Crystal, Space group, System, Theory, Result, measured
Zn2PN3, "Cmc21, No. 36", -, SCAN+rVV10, calculated Eg (direct) 3.796 eV, -
Mg2BeHgZn2Te6, C2, +6.75% shear strain between [100] and [010], HLE16, calculated Eg (direct) 1.675 eV, -
Tl2HgBr4, "C2/m, No. 12", "(110) facet, film 8.4 angstroms in thickness", HSEsol, calculated Eg (direct) 3.802 eV, -
α-silicon nitride, -, strained +3.6% in shear between [0001] and [11-20], DFT-HSE06, calculated Eg (direct) 6.145 eV; strain-induced change in total energy 5.787 meV atom⁻¹; σ_shear 4.956 GPa, "unstrained Si3N4 (P31c): optical gap 5.6 eV (powder, diffuse reflectance edge)"